Computed values

Task: estimate the LAK result for helvine (Be3Mn4Si3O12S).
Answer: G_iso 50.5 GPa, polycrystalline elastic modulus E 133 GPa, Poisson's ratio of a randomly oriented polycrystal 0.321, elastic stiffness constant C11 179 GPa, elastic stiffness constant C12 96.4 GPa and elastic stiffness constant C13 96.4 GPa

Experimentally, Bi12SiO20 (I23) has a shear modulus of 33 GPa, a Young's modulus of 84 GPa, a Poisson's ratio of 0.28, a C11 of 129.8 GPa (cubic, single crystal, 298 K) and a C12 of 29.7 GPa (cubic, single crystal, 298 K).
Task: estimate the PBE+D3 result for Bi12SiO20 (space group I23).
Answer: G_iso 33.4 GPa, polycrystalline elastic modulus E 84.9 GPa, Poisson's ratio of a randomly oriented polycrystal 0.270, elastic stiffness constant C11 126 GPa, elastic stiffness constant C12 29.4 GPa and elastic stiffness constant C13 29.4 GPa

Experiment gives CaO (Fm-3m) a shear modulus of 81 GPa (rock salt, 298 K, Hill average of single-crystal constants, ultrasonic pulse), a Young's modulus of 200 GPa (ceramic), a Poisson's ratio of 0.223 (rock salt, 273 K, Hill average of single-crystal constants, ultrasonic pulse), a C11 of 224 GPa (cubic) and a C12 of 57.67 GPa (B1).
Q: What does r2SCANh give for rock-salt CaO (space group Fm-3m)?
A: The G_iso is 83.5 GPa, the polycrystalline elastic modulus E is 203 GPa, the Poisson's ratio of a randomly oriented polycrystal is 0.216, the elastic stiffness constant C11 is 236 GPa, the elastic stiffness constant C12 is 60.7 GPa and the elastic stiffness constant C13 is 60.7 GPa.

When Ti2SnC (P63/mmc) is measured, the shear modulus is 83.9 GPa, the Young's modulus is 207.4 GPa and the Poisson's ratio is 0.24.
Q: What does rev-vdW-DF2 give for Ti2SnC MAX phase?
A: The G_iso is 96.6 GPa, the polycrystalline elastic modulus E is 236 GPa, the Poisson's ratio of a randomly oriented polycrystal is 0.224, the elastic stiffness constant C11 is 270 GPa, the elastic stiffness constant C12 is 85.3 GPa and the elastic stiffness constant C13 is 76.2 GPa.

In the lab, Fe2SiO4 (Pnma) shows a shear modulus of 51 GPa (fayalite, 298 K, polycrystalline average), a Young's modulus of 141 GPa (296 K, from the bulk modulus and Poisson's ratio measured by Chung) and a Poisson's ratio of 0.336 (300 K, isotropic aggregate average, from elastic constants).
Task: estimate the LDA result for Fe2SiO4 (space group Pnma).
Answer: G_iso 57.6 GPa, polycrystalline elastic modulus E 154 GPa, Poisson's ratio of a randomly oriented polycrystal 0.335, elastic stiffness constant C11 181 GPa, elastic stiffness constant C12 94.2 GPa and elastic stiffness constant C13 146 GPa

When Ni3Sn4 (C2/m) is measured, the shear modulus is 45 GPa, the Young's modulus is 133.3 GPa (293 K, static compression test) and the Poisson's ratio is 0.33 (298 K).
Task: estimate the r2SCAN+D3 result for Ni3Sn4 (space group C2/m).
Answer: G_iso 58.3 GPa, polycrystalline elastic modulus E 150 GPa, Poisson's ratio of a randomly oriented polycrystal 0.288, elastic stiffness constant C11 211 GPa, elastic stiffness constant C12 75.2 GPa and elastic stiffness constant C13 73.5 GPa

When YAl3(BO3)4 (R32) is measured, the C11 is 404.7 GPa (295 K, ultrasonic pulse-echo), the C12 is 211.4 GPa (295 K, ultrasonic pulse-echo) and the C13 is 97.5 GPa (295 K, ultrasonic pulse-echo).
Task: estimate the B3LYP result for YAB (YAl3(BO3)4) (space group R32).
Answer: G_iso 90.9 GPa, polycrystalline elastic modulus E 236 GPa, Poisson's ratio of a randomly oriented polycrystal 0.299, elastic stiffness constant C11 404 GPa, elastic stiffness constant C12 202 GPa and elastic stiffness constant C13 90.5 GPa

In the lab, TaC (Fm-3m) shows a shear modulus of 221 GPa, a Young's modulus of 540 GPa, a Poisson's ratio of 0.24 (face centered cubic), a C11 of 595 GPa (B1, single crystal, ultrasonics) and a C12 of 150 GPa (B1, single crystal, neutron data).
Q: What does revTPSS give for rock-salt TaC?
A: The G_iso is 230 GPa, the polycrystalline elastic modulus E is 564 GPa, the Poisson's ratio of a randomly oriented polycrystal is 0.225, the elastic stiffness constant C11 is 783 GPa, the elastic stiffness constant C12 is 120 GPa and the elastic stiffness constant C13 is 120 GPa.

Measurements on BaClF (P4/nmm) find a C11 of 71.9 GPa (sound velocities), a C12 of 28.2 GPa (sound velocities) and a C13 of 31.9 GPa (sound velocities).
Task: estimate the PBE+D3 result for PbFCl-type BaClF.
Answer: G_iso 19.7 GPa, polycrystalline elastic modulus E 51.5 GPa, Poisson's ratio of a randomly oriented polycrystal 0.308, elastic stiffness constant C11 72.5 GPa, elastic stiffness constant C12 25.6 GPa and elastic stiffness constant C13 35.2 GPa

When CuGaTe2 (I-42d) is measured, the Young's modulus is 60.4 GPa (chalcopyrite, ultrasound).
Q: What does SCAN give for chalcopyrite CuGaTe2?
A: The G_iso is 28.9 GPa, the polycrystalline elastic modulus E is 73.7 GPa, the Poisson's ratio of a randomly oriented polycrystal is 0.275, the elastic stiffness constant C11 is 80.5 GPa, the elastic stiffness constant C12 is 42.3 GPa and the elastic stiffness constant C13 is 41.4 GPa.

Task: estimate the HSE06 result for BiMn2O5 (space group Pbam).
Answer: G_iso 74.5 GPa, polycrystalline elastic modulus E 190 GPa, Poisson's ratio of a randomly oriented polycrystal 0.274, elastic stiffness constant C11 153 GPa, elastic stiffness constant C12 104 GPa and elastic stiffness constant C13 75.7 GPa

In the lab, ScB2 (P6/mmm) shows a Young's modulus of 480 GPa (experiment quoted from Levchenko et al.).
Task: estimate the B3LYP result for AlB2-type ScB2.
Answer: G_iso 197 GPa, polycrystalline elastic modulus E 441 GPa, Poisson's ratio of a randomly oriented polycrystal 0.120, elastic stiffness constant C11 503 GPa, elastic stiffness constant C12 55.2 GPa and elastic stiffness constant C13 58.6 GPa

When GdAl2 (Fd-3m) is measured, the C11 is 161 GPa and the C12 is 34.92 GPa (4 K, measured elastic constants).
Q: What does PBE+D3 give for GdAl2 (space group Fd-3m)?
A: The G_iso is 67.9 GPa, the polycrystalline elastic modulus E is 160 GPa, the Poisson's ratio of a randomly oriented polycrystal is 0.176, the elastic stiffness constant C11 is 178 GPa, the elastic stiffness constant C12 is 34.4 GPa and the elastic stiffness constant C13 is 34.4 GPa.

Task: estimate the r2SCAN+D4 result for tetragonal LiLuF4.
Answer: G_iso 35.8 GPa, polycrystalline elastic modulus E 95.5 GPa, Poisson's ratio of a randomly oriented polycrystal 0.332, elastic stiffness constant C11 140 GPa, elastic stiffness constant C12 60.6 GPa and elastic stiffness constant C13 69.2 GPa

Task: estimate the HSE06 result for Be4Si2O7(OH)2 (space group Cmc2_1).
Answer: G_iso 78.8 GPa, polycrystalline elastic modulus E 177 GPa, Poisson's ratio of a randomly oriented polycrystal 0.124, elastic stiffness constant C11 239 GPa, elastic stiffness constant C12 14.3 GPa and elastic stiffness constant C13 27.5 GPa

In the lab, YMg (Pm-3m) shows a shear modulus of 26.8 GPa (Voigt average from measured stiffnesses), a C11 of 53.3 GPa and a C12 of 36.4 GPa.
Q: What does RPBE give for B2 YMg (space group Pm-3m)?
A: The G_iso is 21.2 GPa, the polycrystalline elastic modulus E is 54.0 GPa, the Poisson's ratio of a randomly oriented polycrystal is 0.275, the elastic stiffness constant C11 is 51.7 GPa, the elastic stiffness constant C12 is 34.2 GPa and the elastic stiffness constant C13 is 34.2 GPa.